Computed values

K2NiF4-type Ba₂RuO₄ / HSE06 / lowest optical phonon at the zone centre (negative if imaginary): 95.64 cm⁻¹
Zr₃N₂S (space group No. 194) / MACE-MPA-0 (machine-learned potential) / lowest optical phonon at the zone centre (negative if imaginary): 74.20 cm⁻¹
Ag₂TeI₄ (space group No. 87), +1.6% equibiaxial strain in (100) / MACE-MPA-0 (machine-learned potential) / lowest optical phonon at the zone centre (negative if imaginary): 30.13 cm⁻¹
lithium copper aluminum sulfide (LiCuAl₂S₄) (space group No. 82), cell parameters taken from LiCuAl₂Se₄ / LDA / lowest optical phonon at the zone centre (negative if imaginary): 88.77 cm⁻¹ / mean electronic relative permittivity: 5.573 / long-wavelength refractive index (mean over directions): 2.361 / birefringence (extraordinary less ordinary index): -0.018
strontium bismuth niobium oxide (Sr₂BiNbO₆) (space group No. 148), cell parameters taken from Ba₂BiNbO₆ / r2SCAN / lowest optical phonon at the zone centre (negative if imaginary): -122.3 cm⁻¹ / mean electronic relative permittivity: 5.345 / long-wavelength refractive index (mean over directions): 2.312 / birefringence (extraordinary less ordinary index): -0.015
tetragonal PtS / LDA / lowest optical phonon at the zone centre (negative if imaginary): 103.0 cm⁻¹
chromium germanide (CrGe) (space group No. 198), +1.5% equibiaxial strain in (001), other strain components zero / r2SCAN / lowest optical phonon at the zone centre (negative if imaginary): 113.8 cm⁻¹
rock-salt InP (space group No. 225), -0.5% equibiaxial strain in (110) / HSE06 / lowest optical phonon at the zone centre (negative if imaginary): 149.6 cm⁻¹
Rb2MoOBr5 (space group I4mm) / MACE-MPA-0 (machine-learned potential) (remark: doubtful: it relaxed to a cell whose proportions differ from the given one's by over 8%) / lowest optical phonon at the zone centre (negative if imaginary): -26.90 cm⁻¹
intermetallic CoSn (space group No. 194) / r2SCAN / lowest optical phonon at the zone centre (negative if imaginary): 146.6 cm⁻¹
In₅N₄P (space group No. 160), under 5 GPa / SevenNet-l3i5 (machine-learned potential) / lowest optical phonon at the zone centre (negative if imaginary): 35.18 cm⁻¹
ordered Cd₀.₂₅Zn₀.₇₅S₀.₅Se₀.₅ (space group No. 6) / HISS / lowest optical phonon at the zone centre (negative if imaginary): 53.15 cm⁻¹
silver calcium lead bromide (Ag₂CaPbBr₆) (space group No. 146) / PET-OMAD-S (machine-learned potential) / lowest optical phonon at the zone centre (negative if imaginary): 32.83 cm⁻¹
titanium selenide (Ti₂Se) (space group No. 194), -3.6% equibiaxial strain in (0001) / HSE06 / lowest optical phonon at the zone centre (negative if imaginary): 105.0 cm⁻¹
SiTe₂ (space group No. 122) / PBEsol / lowest optical phonon at the zone centre (negative if imaginary): 40.71 cm⁻¹ / mean lattice thermal conductivity at 300 K: 1.538 W/(m K) / lattice thermal conductivity across the c axis at 300 K: 1.355 W/(m K) / lattice thermal conductivity along the c axis at 300 K: 1.905 W/(m K) / mean lattice thermal conductivity at 300 K with a single isotope of each element: 1.573 W/(m K)
Mg4CuGa (space group I422), +1.5% biaxial strain in the (100) plane / r2SCAN / lowest optical phonon at the zone centre (negative if imaginary): 112.7 cm⁻¹
BeMg₃TeS₃ (space group No. 160) / HSE06 / lowest optical phonon at the zone centre (negative if imaginary): 97.26 cm⁻¹
ordered MoS₀.₅SeTe₀.₅ (space group No. 160), -2.4% equibiaxial strain in (0001) / r2SCAN+D3(BJ) / lowest optical phonon at the zone centre (negative if imaginary): 26.84 cm⁻¹
K₂FeGeTe₄ (space group No. 121), +0.5% uniaxial strain parallel to [001] / PBEsol / lowest optical phonon at the zone centre (negative if imaginary): 43.27 cm⁻¹
tetragonal Cu₃AsS₄, +2% uniaxial strain parallel to [100] / PBEsol / lowest optical phonon at the zone centre (negative if imaginary): 75.08 cm⁻¹
SiC (space group No. 12) / HSE06 / lowest optical phonon at the zone centre (negative if imaginary): 229.7 cm⁻¹
chromium nickel sulfide (CrNi₃S₄) (space group No. 215) / PBEsol / lowest optical phonon at the zone centre (negative if imaginary): 103.4 cm⁻¹
lutetium tantalum oxide (LuTaO₄) (space group No. 88) / r2SCAN / lowest optical phonon at the zone centre (negative if imaginary): 80.63 cm⁻¹ / mean electronic relative permittivity: 4.370 / long-wavelength refractive index (mean over directions): 2.090 / birefringence (extraordinary less ordinary index): -0.059 [expt.: LuTaO4 (M'-type fergusonite, P2/a, P2/c): electronic permittivity = 4.18 (ceramic, 300 K, infrared reflectivity fit)]
Pt2ZnGa2 (space group P-3m1) / WC / lowest optical phonon at the zone centre (negative if imaginary): 84.77 cm⁻¹